Experimental results

Q: What volume of the conventional unit cell has been measured for In5Se5Cl (P21/m, 22 atoms per cell, diffraction)?
A: 576.4 Å³.

Task: give the experimental result for SmTi2Al20 (Fd-3m, 184 atoms per cell, 298 K, diffraction).
Answer: volume of the conventional unit cell 3180 Å³

Q: What volume of the conventional unit cell has been measured for Sr2Li3C6N6O6F (P63/m, Z = 2, 293 K, diffraction)?
A: 495.2 Å³.

Task: give the experimental result for IrSn2 (cF12, Fm-3m, 12 atoms per cell).
Answer: volume of the conventional unit cell 254.8 Å³

Q: What volume of the conventional unit cell has been measured for Mn3Al9Si (P63/mmc, Z = 2, single crystal, single-crystal X-ray diffraction)?
A: 377.6 Å³.

Task: give the experimental result for Hf(MoO4)2 (Pmn21, Z = 2, 295 K, powder X-ray diffraction).
Answer: volume of the conventional unit cell 387.9 Å³

Task: give the experimental result for NbAgH4C4N2OF4 (Cmce, Z = 8, 296 K, diffraction).
Answer: volume of the conventional unit cell 1678 Å³

Task: give the experimental result for KC6O4N2H3 (Cc, Z = 4, 293 K, diffraction).
Answer: volume of the conventional unit cell 750 Å³

Task: give the experimental result for Mn2GeS4 (Pnma, Z = 4, diffraction).
Answer: volume of the conventional unit cell 575.5 Å³

Task: give the experimental result for Na8CeSi6O18 (R-3m, hexagonal axes, Z = 3, 296 K, diffraction).
Answer: volume of the conventional unit cell 1248 Å³

Q: What volume of the conventional unit cell has been measured for Zr5CuBi3 (P63/mcm, Z = 2, 293 K, diffraction)?
A: 410.6 Å³.

Q: What volume of the conventional unit cell has been measured for OsCl4 (Cmmm, Z = 2, experimental cell quoted from Inorg. Chem. 16)?
A: 235 Å³.